YSbTe (Pnma, No. 62) by r2SCAN+rVV10 -> elastic constant C11 112 GPa, elastic constant C12 51.1 GPa, elastic constant C13 38.1 GPa, elastic constant C22 113 GPa, elastic constant C23 36.8 GPa, elastic constant C33 108 GPa
demicheleite-(I) (bismuth sulfide iodide) (Pnma, No. 62) by PBE+D3 -> average volume per atom 29.9 Å³ per atom [observed: volume = 29.62 Å³/atom (diffraction)]
Hf3S5Te (P31m, No. 157), 2D slab, 4-layer slab by HSE06+D3 -> energy of cleavage 0.24 J/m²
La2Pt4CuSi3 (P-4m2, No. 115) by r²SCAN -> Cu 3d electron count per atom (filled states) 9.7, occupied Cu 3d band center relative to the Fermi level -2.79 eV, Si 3p electron count per atom (filled states) 2.9, occupied Si 3p band center relative to the Fermi level -3.86 eV
Zn2SnSiP4 (I-4, No. 82), Vac_Zn, 2c site (0, 0.5, 0.25), most favorable growth conditions for this defect by r2SCAN with HSE06 band edges (remark: further charges may be stable) -> formation energy in the +2 charge state with the Fermi level at the valence band maximum 1.65 eV, formation energy in the +1 charge state with the Fermi level at the valence band maximum 2.18 eV, formation energy in the 0 charge state with the Fermi level at the valence band maximum 2.84 eV, formation energy in the -1 charge state with the Fermi level at the valence band maximum 3.21 eV, formation energy in the -2 charge state with the Fermi level at the valence band maximum 3.69 eV
Sc6MoO12 (R-3, No. 148) by r²SCAN -> me* 7.00 m₀
Hf2Zr3N4 (P-3m1) by r²SCAN -> heat of formation -1.73 eV atom⁻¹
C10H10CdCl2N2 (P21/c, No. 14) by r2SCAN+rVV10 shifted to the HSE06 gap -> RI (long-wavelength limit) 1.76, ε∞ 3.08, 589 nm refractive index 1.79, long-wavelength Δn 0.253, birefringence (λ = 589 nm) 0.277, νd 31
Ba4HfTi3O12 (I4mm), neutral Hf vacancy, Hf-rich by r²SCAN -> ΔEf 14.88 eV
La2AlSn2 (C2/m) by r²SCAN -> La 5d PDOS at EF (states/eV/La atom) 0.41, La 4f PDOS at EF (states/eV/La atom) 0.049, Al 3p PDOS at EF (states/eV/Al atom) 0.091, Sn 5s PDOS at EF (states/eV/Sn atom) 0.012, Sn 5p PDOS at EF (states/eV/Sn atom) 0.16
ScGa2AlN4 (Amm2) by mBEEF -> me* 0.26 m₀
Y3CuGeSe7 (P63, No. 173), Cr_Cu by r2SCAN with HSE06 band edges (remark: further charges may be stable) -> E_ZPL (hole capture, initial charge +1) 1.09 eV, dFC (hole capture, initial charge state +1) 0.54 eV, ⟨ħω⟩ (h⁺ capture, initial q = +1) 17 meV, Huang–Rhys factor (lower bound) for hole capture in the +1 charge state 32.6, classical NMP hole-capture barrier (initial charge state +1) 0.14 eV, photoluminescence peak energy for radiative recombination of a valence-band hole with the defect in charge state +1 0.55 eV